First-principles data

According to LDA+SOC, bct Sn (space group I4/mmm) has a calculated E_g of 0.00 eV. Experimentally, Sn (α) has a band gap of 0.0 eV (0 K, direct).
According to r²SCAN, lonsdaleite Ge (P = 3 GPa) has an average volume per atom of 22.0 Å³/atom. In experiments on Ge (Fd-3m) at ambient pressure, the volume is 22.64 Å³/atom (298 K, diffraction).
At the r2SCAN+rVV10 level, LaIn2 (space group Imma) shows an E_form of -0.68 eV/atom.
At the GGA-PBE level, diamond cubic Si shows a polycrystalline Poisson's ratio ν (Hill average) of 0.215, an estimated Vickers hardness (empirical correlation) of 9.433 GPa, a longitudinal acoustic velocity (polycrystalline average) of 8.681 km s⁻¹, a polycrystalline transverse sound velocity of 5.232 km s⁻¹ and a Debye temperature from elastic constants of 630.0 K. Experimentally, it has a Poisson's ratio of 0.28 (298 K), a Knoop hardness of 1150 kgf/mm² (diamond, 300 K), a longitudinal speed of sound of 8.95 km/s (298 K, isotropic average from elastic moduli), a transverse speed of sound of 5.34 km/s and a Debye temperature of 645 K (diamond, 300 K).
According to r²SCAN, LiMn2S4 (space group Fd-3m, No. 227) has an average volume per atom of 17.8 Å³/atom.
At the r2SCAN, from the optical spectrum level, MgMoPt (space group F-43m, No. 216) shows a Drude plasma energy ħω_p of 3.56 eV.
According to GGA-PBE, ZnTe (space group F-43m, No. 216) (P = 4.5 GPa) has a calculated E_g (direct) of 1.524 eV. Experimentally, ZnTe (F-43m) at ambient pressure has a band gap of 2.26 eV (bulk).
At the r²SCAN level, K2NiH2 (space group Fdd2) shows a net magnetization of 0.00 μB/atom.
According to GGA-PBEsol, NbTiN2 (space group P-6m2, No. 187) has a K_0 of 315 GPa.
At the WC level, Sr3NBi (space group Pm-3m) shows a calculated E_g (direct) of 0.154 eV. When it is measured, the band gap is 0.89 eV (powder, diffuse reflectance).
At the r2SCAN+rVV10 level, LaPaN2Se (space group Amm2) shows an E_form of -2.11 eV/atom.
According to revPBE, Cu2MgHfSe4 (space group P-3m1, No. 164) has a N(E) within ~0.2 eV of E_F of 0.453 states/eV per atom.
At the GGA-PBEsol level, NbV (space group Pm-3m) shows a calculated density of 7.821 g/cc, an average nearest-neighbor distance of 2.707 Å, a mean nearest-neighbour (NN) distance of vanadium for a coordination number of 8 of 2.707 Å and a mean nearest-neighbour (NN) distance of niobium for a coordination number of 8 of 2.707 Å.
At the MACE-MPA-0 (machine-learned potential) level, the (010) surface of GaAl3N4 (space group Cm) (7.8 Å film) shows a γ_surf of 1.96 J/m^2.
According to HSE06 with spin-orbit coupling, Cs2CuSb (space group Cmcm, No. 63) has an E_g (HSE06+SOC) of 1.86 eV, a valence-band-edge spin splitting calculated with HSE06 of 0.000 meV, a Rashba parameter at the valence band maximum (HSE06) of 0.00 eV Å, a spin splitting at the bottom of the conduction band with the HSE06 hybrid functional of 0.000 meV, a CBM Rashba splitting coefficient calculated with HSE06 of 0.00 eV Å and a valley splitting energy at the top of the valence band with the HSE06 hybrid functional of 0.000 meV.
At the r²SCAN level, CaC2 (space group Pa-3, No. 205) shows a net magnetization of 0.00 μB/atom.
According to PBE+SOC, GaSb-I (biaxially strained by +2% in the (001) plane) (remark: doubtful: so small a gap may close between the k-points) has a calculated E_g of 0.03 eV. As measured, unstrained GaSb (F-43m) has a band gap of 0.67 eV (298 K).
At the GGA-PBE level, Rb (space group Im-3m, No. 229) shows an average volume per atom of 74.2 Å³/atom. In the lab, it shows a volume of 88.70 Å³/atom (90 K, diffraction).
According to r2SCAN+rVV10, La2AcTl (space group P4/mmm) has a calculated density of 8.77 g/cc, an E_coh of 3.95 eV/atom and a DOS at E_F of 1.051 per eV per atom.
According to GGA-PBEsol, MgZnO2 (space group P4/mmm, No. 123) has a K_0 of 174 GPa.
At the GGA-PBE level, L12 Mn3Ir (space group Pm-3m, No. 221) shows an average volume per atom of 12.5 Å³/atom.
According to r²SCAN, a hydrogen interstitial defect in DyMgPd (space group P-62m, No. 189) (remark: 4f moments left out) has a H–host binding energy for a single guest atom of 0.44 eV, a partial atomic volume of a single added H atom of 3.0 Å³ and a change in the cell's net magnetic moment due to a single hydrogen interstitial of 0.00 μ_B.
According to GGA-PBE, LiNiRhF6 (space group P4_2nm, No. 102) has an average volume per atom of 11.5 Å³/atom.
At the r2SCAN+rVV10 level, ScRhO3 (space group R3c) shows a calculated density of 5.91 g/cc and an E_coh of 6.12 eV/atom.